{"formula": "AlBaCoZn", "sg": "R3m", "case": "ε_biax = +4.5% in the (112̄0) plane", "xc": "LDA", "theoretical VBM–CBM gap [eV]": 0.00}
{"formula": "CrPRu", "sg": "Pnma", "case": "ε_biax = +2.4% in the (001) plane", "xc": "PBEsol", "theoretical VBM–CBM gap [eV]": 0.17}
{"formula": "Pb₂Pt", "sg": "Fm3̄m", "case": "lattice parameters set to PtIn₂ values", "xc": "r2SCAN", "theoretical VBM–CBM gap [eV]": 0.00}
{"formula": "La3Al5", "sg": "Cmcm", "xc": "r2SCAN", "theoretical VBM–CBM gap [eV]": 0.00}
{"formula": "AlF₆GaZn", "sg": "P312", "xc": "r2SCAN", "theoretical VBM–CBM gap [eV]": 4.73}
{"formula": "SSeZr", "sg": "P2₁/m", "xc": "GW (G0W0 from PBE)", "theoretical VBM–CBM gap [eV]": 1.34, "measured": "SSeZr (alloy, P-3m1): band gap = 1.32 eV (optical absorption)"}
{"formula": "AsBi₂Ca₄SbZn₂", "sg": "Cm", "xc": "PBEsol", "remark": "doubtful: the gap is so narrow that the bands may be crossed or inverted", "theoretical VBM–CBM gap [eV]": 0.10}
{"formula": "BaCuScTe₃", "sg": "Cmcm", "xc": "HSE06", "theoretical VBM–CBM gap [eV]": 0.90}
{"formula": "Sr2AlGeP", "sg": "P21/m", "xc": "HSE06", "theoretical VBM–CBM gap [eV]": 0.68}
{"formula": "magnesium tetraboride", "sg": "Pnma", "xc": "r2SCAN-L", "theoretical VBM–CBM gap [eV]": 0.38}
{"formula": "PtSbTe", "sg": "Pmn2₁", "xc": "HSE06", "theoretical VBM–CBM gap [eV]": 0.00}
{"formula": "HfO2", "sg": "Pbcn", "case": "+0.75% uniaxial strain along [001]", "xc": "HSE06", "theoretical VBM–CBM gap [eV]": 6.35, "measured": "HfO2 (phase not stated): band gap = 6.0 eV (gate oxide)"}